Formula	Symmetry	Case	Theory	Remark	Result	observed
BaMgSi	Pnma, #62	-	r2SCAN+rVV10	-	ΔH$_{f}$ -0.44 eV per atom	-
columbite MgNb$_{2}$O$_{6}$	-	conduction electrons	HSE06 + SOC	The electrons are so heavy that they may hop rather than move in bands, which the calculation assumes	Seebeck coefficient at 900 K and a carrier concentration of 1e+18 cm⁻³ -854 μV/K; Seebeck coefficient at 900 K and a carrier concentration of 1e+19 cm⁻³ -656 μV/K; Seebeck coefficient at 900 K and a carrier concentration of 1e+20 cm⁻³ -457 μV/K; Seebeck coefficient at 900 K and a carrier concentration of 1e+21 cm⁻³ -260 μV/K	-
Rh2O3(II)-type Fe2O3	Pbcn	-	PBEsol+DMFT	-	calculated bandgap 4.07 eV	Fe2O3 (α): band gap 2.2 eV (300 K, indirect)
LiZnPtSn	F$\bar{4}$3m, #216	-	PET-OMAD-S (machine-learned potential)	-	G$_{VRH}$ 23.50 GPa; VRH-averaged elastic modulus E 65.65 GPa; C11 112.0 GPa; C12 103.2 GPa; C44 58.86 GPa; Poisson's ratio (Hill) 0.397	-
double perovskite LiSr$_{2}$ReO$_{6}$	I4/m, #87	-	r2SCAN	-	in-plane (ab) electron effective mass 1.5 mₑ; effective mass of electrons along the crystallographic c axis 0.85 mₑ	-
Na$_{2}$Hf(OH)$_{6}$	R$\bar{3}$, #148	(01$\bar{1}$2) facet, outermost layer H, subsurface O and Na, from the bulk band edges	r2SCAN+rVV10	-	CBM depth below vacuum 0.31 eV	-
CdSnZn2O4	Imm2	-	rev-vdW-DF2	-	ρ$_{calc}$ 5.477 g/cc; mean NN distance 2.066 Å; cell length a 5.647 Å; lattice parameter b 5.690 Å; c lattice constant 8.037 Å; average distance from the Cd site to its 4 nearest neighbors 2.250 Å	-
ZnAsS$_{3}$	C2/m, #12	(001) plane strained biaxially by +1.5%	LDA	-	strain energy per atom 4.080 meV/atom; ⟨σ$_{∥}$⟩ (tension positive) 2.163 GPa	-
Ta$_{2}$CrIr	P4/mmm, #123	pressurized to 8 GPa	PBEsol	-	lowest zone-center optical phonon frequency (negative if imaginary) 114.5 cm^-1	-
La$_{2}$SnSi$_{2}$	P4/mbm, #127	-	r2SCAN	-	absorption cross section per unit volume of a small sphere in water from 400 to 700 nm 14 μm²/μm³; absorption cross section per unit volume of a small sphere in water from 700 to 1350 nm 5.4 μm²/μm³	-
MgCr$_{2}$Se$_{4}$	Fd$\bar{3}$m, #227	-	r2SCAN	-	volume per atom 22.0 Å³/atom	-
Cu$_{7}$Al	P$\bar{6}$m2, #187	fixed Zn$_{7}$Al cell	HSE06	-	density of states within about 0.2 eV of the Fermi energy 0.230 states/eV per atom	-
NaSc(SeO3)2	Pnma, orthorhombic	-	revTPSS	-	cell length a 12.826 Å; lattice parameter b 5.530 Å; c lattice constant 8.241 Å	a = 12.807, b = 5.465, c = 8.141 Å (298 K, diffraction, on the paper's own axes)
SrCdGe	Pnma	electrons	HSE06 + SOC	-	max. power factor/τ (T = 300 K) 13 ×10¹⁰ W/(m K² s); max. power factor/τ (T = 600 K) 35 ×10¹⁰ W/(m K² s); max. power factor/τ (T = 900 K) 56 ×10¹⁰ W/(m K² s)	-
Ti$_{2}$RuNi$_{2}$Pt$_{5}$	P4/mmm, #123	fixed Ti$_{2}$RuNi$_{2}$Al$_{5}$ cell	r2SCAN	-	density of states within about 0.2 eV of the Fermi energy 1.290 states/eV per atom	-
TmAgSn	P6$_{3}$mc, #186	-	r2SCAN	-	unscreened plasma frequency 2.08 eV; root mean square (RMS) electron velocity on the Fermi surface 5.62 ×10⁵ m/s; ρ$_{0λ}$ product 69.1 ×10⁻¹⁶ Ω m²; lowest Drude plasma frequency 1.43 eV; plasma frequency along the direction where it is highest 2.33 eV; ρλ along the most favorable axis 56.4 ×10⁻¹⁶ Ω m²	-